Ba2Pt (P-3m1)
functional: r²SCAN
resistivity ρ at 300 K: 21.4 μΩ-cm

Cu7Al2Sn (Amm2)
functional: r²SCAN
resistivity ρ at 300 K: 6.0 μΩ-cm

Li2CuSi (F-43m)
functional: GGA-PBEsol
resistivity ρ at 300 K: 6.4 μΩ-cm

bcc Li, under an applied pressure of 0.5 GPa
functional: r²SCAN
resistivity ρ at 300 K: 10.2 μΩ-cm
experiment: Li (bcc, Im-3m) at ambient pressure: resistivity 8.55 μΩ cm (273 K)

HfMoB<sub>2</sub> (hafnium molybdenum boride) (#38)
functional: r²SCAN
resistivity ρ at 300 K: 16.3 μΩ-cm

W2CSi (P-6m2)
functional: GGA-PBEsol
resistivity ρ at 300 K: 18.2 μΩ-cm

CaF2-type PtAl<sub>2</sub>
functional: r²SCAN
resistivity ρ at 300 K: 6.9 μΩ-cm

SnB3 (R-3m)
functional: GGA-PBEsol
resistivity ρ at 300 K: 13.8 μΩ-cm

HfWC (hafnium tungsten carbide) (#156)
functional: GGA-PBEsol
remark: doubtful
resistivity ρ at 300 K: 90.1 μΩ-cm

NbMo intermetallic (#221)
functional: GGA-PBEsol
remark: doubtful
resistivity ρ at 300 K: 4.1 μΩ-cm

A15 Zr<sub>3</sub>Au
functional: GGA-PBEsol
resistivity ρ at 300 K: 48.5 μΩ-cm

A15 V<sub>3</sub>Ir
functional: GGA-PBEsol
resistivity ρ at 300 K: 24.2 μΩ-cm

rock-salt LaS, biaxial ε<sub>∥</sub> = -1.6%, (001) plane
functional: r²SCAN
resistivity ρ at 300 K: 16.4 μΩ-cm
experiment: unstrained LaS (Fm-3m): resistivity 25 μΩ cm (295 K)

NaAg<sub>2</sub> intermetallic (#227), +1.5% biaxial (001) strain at constant perpendicular cell length
functional: GGA-PBEsol
resistivity ρ at 300 K: 5.8 μΩ-cm

WIr<sub>2</sub>Cu intermetallic (#123)
functional: GGA-PBEsol
resistivity ρ at 300 K: 12.6 μΩ-cm

beta-LiAl (Fd-3m), at 5 GPa
functional: GGA-PBEsol
resistivity ρ at 300 K: 31.8 μΩ-cm
experiment: LiAl (NaTl type, Fd-3m) at ambient pressure: resistivity 10 μΩ cm (approximate value)

WP (tungsten phosphide) (#187)
functional: GGA-PBEsol
resistivity ρ at 300 K: 9.7 μΩ-cm
experiment: WP (orthorhombic MnP-type (B31), Pnma): resistivity 40 μΩ cm (single crystal, 295 K, four-probe resistivity)

LuCuZnAl intermetallic (#216)
functional: GGA-PBEsol
resistivity ρ at 300 K: 9.9 μΩ-cm

Li<sub>2</sub>BeSi (lithium beryllium silicide) (#194)
functional: r²SCAN
resistivity ρ at 300 K: 26.2 μΩ-cm

ScGe (Cmcm)
functional: GGA-PBEsol
resistivity ρ at 300 K: 20.0 μΩ-cm

Cr3Si-type Mo<sub>3</sub>Al, under an applied pressure of 3 GPa
functional: GGA-PBEsol
resistivity ρ at 300 K: 18.3 μΩ-cm
experiment: Mo3Al (Pm-3n) at ambient pressure: resistivity 45.9 μΩ cm (293 K)

SrZnSi (strontium zinc silicide) (#194)
functional: r²SCAN
resistivity ρ at 300 K: 75.6 μΩ-cm

Pt, under an applied pressure of 5 GPa
functional: r²SCAN
resistivity ρ at 300 K: 9.3 μΩ-cm
experiment: Pt (fcc, Fm-3m) at ambient pressure: resistivity 9.81 μΩ cm (273 K)

TiWAl<sub>6</sub> intermetallic (#123)
functional: r²SCAN
resistivity ρ at 300 K: 38.5 μΩ-cm